Computed values

- Bi2S2AtI (Pmm2): r2SCAN+rVV10 formation energy -0.4 eV/atom
- Bi₃Se₄Br (C2/m, no. 12): r2SCAN+rVV10 formation energy -0.5 eV/atom
- Sn₃Se₂Te (P3̄m1, no. 164): AM05 (remark: doubtful: it includes the strain energy of another functional's geometry) formation energy -0.4 eV/atom
- LiScAl6 (Fm-3m): DFT-PBEsol formation energy -0.3 eV/atom
- columbite-type MgV2O6 (Pbcn): r2SCAN+rVV10 formation energy -2.7 eV/atom; vs lab value: MgV2O6 (C2/m): formation enthalpy = -526.19 kcal/mol (298 K)
- CuLu₂AgSe₄ (Pmn2₁, no. 31), NSP calculation: r2SCAN+D4 formation energy -1.3 eV/atom
- Rb2MgCl4 (I4/mmm): DFT-r2SCAN formation energy -2.2 eV/atom
- YSi₂TaO₈ (I4̄, no. 82): vdW-DF-C09 (remark: doubtful: it includes the strain energy of another functional's geometry) formation energy -3.2 eV/atom
- Ir₃OsNi₂Hf₂ (Cmmm, no. 65): DFT-r2SCAN formation energy -0.6 eV/atom
- Ge₂TeSe (Cm, no. 8): r2SCAN+rVV10 formation energy -0.1 eV/atom
- iron oxyhydroxide (FeO(OH)) (Cm, no. 8): r2SCAN+U formation energy -1.4 eV/atom; vs lab value: Fe2O3(H2O) (phase not stated): formation enthalpy = -267.2 kcal/mol, or -1.448 eV/atom (298 K)
- Pr2O3 (R-3c): DFT-HSE06 formation energy -3.3 eV/atom; vs lab value: Pr2O3 (phase not stated): formation enthalpy = -439.4 kcal/mol
- NbMg₃ON₃ (Pm3̄m, no. 221): r2SCAN+rVV10 formation energy -1.7 eV/atom
- potassium tetrabromopalladate(II) (K₂PdBr₄) (P4/mmm, no. 123): HSE06+D3 formation energy -1.3 eV/atom; vs lab value: formation enthalpy = -938.1 kJ/mol (298.15 K, National Bureau of Standards selected thermochemical value)
- zincblende cadmium selenide: DFT-PBEsol formation energy -0.6 eV/atom; vs lab value: CdSe (α, P63mc): formation enthalpy = -136.4 kJ/mol, or -0.7068 eV/atom (298.15 K, emf)
- Al₂Rb₂As₂O₇ (P3̄m1, no. 164): DFT-r2SCAN formation energy -2.3 eV/atom
- GaIn₃S₄ (P6̄m2, no. 187): DFT-r2SCAN formation energy -0.7 eV/atom
- Cs₆Po₂BrCl (P4mm, no. 99): r2SCAN+rVV10 formation energy -1.5 eV/atom
- NbNBr₂ (Imm2, no. 44): r2SCAN+rVV10 formation energy -0.8 eV/atom
- SnMnS₂ (P4/nmm, no. 129): DFT-r2SCAN formation energy -0.7 eV/atom
- LiInGa (Pnma), no spin: DFT-r2SCAN formation energy -0.2 eV/atom
- sodium tin bromide (NaSnBr₃) (R3c, no. 161): r2SCAN+rVV10 formation energy -1.2 eV/atom
- SnPdSc (F4̄3m, no. 216): DFT-r2SCAN formation energy -0.9 eV/atom
- La8SnPb5 (I-4): WC formation energy -0.7 eV/atom